DFT results

trigonal NaLiCeCl6 [P-31c]
functional: r²SCAN+rVV10 shifted to the HSE06 gap
ordinary refractive index at 589 nm: 1.91
refractive index along the c axis at 589 nm: 1.87

monoclinic Rb2CePuS4 [P2/m]
functional: r²SCAN+rVV10
enthalpy of formation: -2.0 eV per atom

cubic Na2Rh [Fm-3m], at 4 GPa
functional: DFT-LDA
atomic volume: 20 Å³/atom

triclinic C17H16N2 [P-1]
functional: r²SCAN+rVV10
electron mass 7° off the [10−1] direction: 2.9 m_e
electron mass 22° off the [1−11] direction: 9.9 m_e
electron mass 19° off the [111] direction: 20 m_e

As2S3 [P-1], +2% biaxial strain in the (001) plane
functional: MACE-MPA-0+D3(BJ) (machine-learned potential)
atomic volume: 25 Å³/atom
measured: unstrained As2S3 (P-1): volume = 24.42 Å³/atom (diffraction)

cubic Fe2NbSi [Fm-3m]
functional: r2SCAN meta-GGA
remark: metallic, and in good metals electrons carry most of the heat
K/μ: 1.87
P-wave velocity V_P: 6.62 km s⁻¹
shear-wave speed c_s: 3.70 km s⁻¹
mean sound speed: 4.12 km s⁻¹
Θ_D: 527 K
lower limit of lattice thermal conductivity: 1.4 W m⁻¹ K⁻¹

monoclinic SnSbSe [C2/m]
functional: r²SCAN+rVV10
D_calc: 5.57 g cm⁻³
formation energy with respect to competing phases: 139 meV atom⁻¹
atomization energy per atom: 3.17 eV per atom

monoclinic Rb4NaLiB2P4 [Cm]
functional: GW (G0W0 from HSE06)
calculated electronic band gap: 3.2 eV

MgTa2S4 [P-3m1]
functional: Meep, on r²SCAN+rVV10 with the gap of HSE06
extinction ratio of the wire-grid polariser at a wavelength of 365 nm: 21.8 dB
transmittance of the wire-grid polariser at a wavelength of 365 nm: 69 %

NbPt5Zn4 [P4/mmm]
functional: r2SCAN meta-GGA
density of states at the Fermi energy including spin-orbit interaction: 0.31 per eV per atom
atomization energy per atom with SOC: 4.42 eV per atom

monoclinic Na2PaMoO6 [C2/m]
functional: r2SCAN meta-GGA
m_n* at 3° to the bc-plane normal: 1.7 m_e
conduction-band effective mass along b: 2.4 m_e
electron effective mass m_e* at 3° from c: 2.7 m_e

CaNi2(PO4)2 [C2/c]
functional: r²SCAN+U and HSE06
ε_inf: 2.94
refraction index: 1.72
optical anisotropy Δn: 0.023
below-gap reflectance: 0.069
electronic polarizability volume: 14.4 Å³ per formula unit
highest polar longitudinal optical phonon frequency: 1180 1/cm

orthorhombic Rb2BeSiSe4 [Fddd]
functional: r²SCAN+rVV10
E above hull: 12 meV atom⁻¹
atomization energy per atom: 3.73 eV per atom
D_calc: 3.77 g cm⁻³

monoclinic potassium cyanide [Cc]
functional: r2SCAN meta-GGA
principal EFG component V_zz at the K site: 0.62 ×10²¹ V/m²
η of the EFG at K: 0.26
magnitude of the K quadrupole coupling constant: 0.899 MHz
highest NQR transition frequency for K: 0.455 MHz
principal EFG component V_zz at the C site: -7.93 ×10²¹ V/m²
η of the EFG at C: 0.00

tetragonal RhIn5 [I4/mcm]
functional: r2SCAN meta-GGA
CIELAB lightness: 84
a*: 0.00
b* (CIELAB color): 3
C* (CIELAB color): 3

orthorhombic BaAu2GaGe [Cmme], substitutional tin on the gallium site, sublattice concentration 1/6
functional: r²SCAN+SOC
remark: doubtful: it includes the strain energy of another functional's geometry
substitutional energy: 0.0 eV

monoclinic ThTeO5 [C2/c]
functional: r2SCAN meta-GGA
enthalpy of formation: -2.4 eV per atom

HfZr2 [P-62m]
functional: r2SCAN meta-GGA
atomic volume: 23 Å³/atom

orthorhombic ZnGaGeAs3 [C222_1]
functional: r²SCAN+rVV10
shear modulus: 45 GPa
modulus of elasticity: 113 GPa

triclinic Ba2LaRuO6 [P-1], substitutional sulfur on the oxygen site (site 1 of 3), sublattice concentration 1/24
functional: r2SCAN meta-GGA
remark: not the ground state
calculated widest band gap in the vicinity of the Fermi level: 0.921 eV
calculated electronic gap between occupied and empty levels: 0.921 eV

monoclinic ordered CaSe0.2S0.8 [C2/m], sulfur-on-selenium antisite, growth conditions most conducive to defect formation
functional: r²SCAN with HSE06 band edges
E_f(q = 0, E_F = E_VBM): -0.05 eV

Nb6GaGe [Pm-3]
functional: r2SCAN meta-GGA
average partial charge on niobium by Bader partitioning: 0.34 e
average partial charge on gallium by Bader partitioning: -0.88 e
average partial charge on germanium by Bader partitioning: -1.17 e

claudetite II (arsenic(III) oxide) [P2_1/c]
functional: r²SCAN+rVV10
single-crystal elastic constant C46: -2.9 GPa

MgAg4Al3 [C2/m]
functional: r2SCAN meta-GGA
wavelength of the dip in R(λ): 660 nm
reflectivity at the dip wavelength: 65 %